Computed values

## Rb3MnGa2O10H4 [P2]
r²SCAN results
average volume per atom: 15.4 A^3/atom

## CrSBr [Pmmn], transition: Curie
HSE06 fit to orders results
mean-field estimate of the Curie point from Jij fitted to HSE06 spin-configuration energies: 284 K
paramagnetic Curie temperature θp by energy-mapping analysis with HSE06: 284 K
magnon bandwidth W from a fit to HSE06 energies of magnetic configurations: 68 meV
measured: highest magnon energy = 45 meV (roughly, by inelastic neutron scattering, on single crystals)

## MgH2F14As2 [P-1]
r²SCAN+rVV10 results
As 4s electron count per atom (filled states): 0.6
As 4s-band center vs. VBM (occupied states): -8.47 eV
As 4p electron count per atom (filled states): 0.9
As 4p-band center vs. VBM (occupied states): -4.59 eV
H 1s electron count per atom (filled states): 0.3
H 1s-band center vs. VBM (occupied states): -5.85 eV

## ordered Y3PTe0.5S1.5 [C2/m]
r²SCAN results
main component Vzz of the EFG tensor at P: 0.53 ×10²¹ V/m²
η of the EFG at P: 0.38
main component Vzz of the EFG tensor at Te: -2.11 ×10²¹ V/m²
η of the EFG at Te: 0.99